Calculated properties

According to GGA-PBEsol, Bi1 Pt1 Th1 (space group F-43m, #216) has a volume of 26.8 Å³/atom.
At the r²SCAN level, Fe5 Rh7 (space group P4/mmm, #123) shows an energy of formation of -0.16 eV/atom.
At the PBE+D3(BJ) level, Re1 Se1 Te1 (space group P-3m1, #164) (remark: doubtful) shows a lattice constant c of 13.35 Å.
According to r2SCAN+rVV10, Au1 Rb1 Te1 (space group Cmcm, #63) has an energy of formation of -0.71 eV/atom.
According to DD-r2SCANH with spin-orbit coupling, Ag1 Cs2 Nb1 S4 (space group Fddd, #70) has a calculated band gap of 3.64 eV.
At the r²SCAN level, Ag1 Bi2 O4 Rb1 (space group C2/m, #12) shows an energy of formation of -1.13 eV/atom.
At the rev-vdW-DF2 level, Se3 Ta2 Te1 (space group R3m, #160) shows a density of 8.73 g/cm³, an energy above competing phases of 20 meV/atom and a states at Fermi level of 0.97 per eV per atom.
According to r2SCAN, of the electrons alone, at long wavelengths, SbS2 (space group C2/m) has a refractive index of 2.797 and a birefringence of 1.112.
According to GGA-PBE, Ba2 Na1 O6 Re1 (space group R-3, #148) has a volume of 14.8 Å³/atom. In experiments on Ba2 Na1 O6 Re1 (Fm-3m), the volume is 14.18 Å³/atom (diffraction).
According to derived from perturbation theory for the dielectric response (r2SCAN), In1 Li1 Se2 (space group R-3m, #166) has a largest principal refractive index of 2.79 and a mean Born charge of In of 3.47 e.
According to HSE, Ca1 O3 Sn1 (space group R-3, #148) has a calculated band gap of 4.80 eV. Experimentally, it has a band gap of 4.4 eV (powder, optical absorption).
At the r²SCAN level, Cs1 O2 Tl1 (space group R-3m, #166) shows a density of 8.37 g/cm³, an energy above competing phases of 26 meV/atom and a cohesive energy of 3.16 eV/atom.